| Element | First ionization energy (eV) |
|---|---|
| astatine | 9.32 |
| radon | 10.75 |
| francium | 4.07 |
| radium | 5.28 |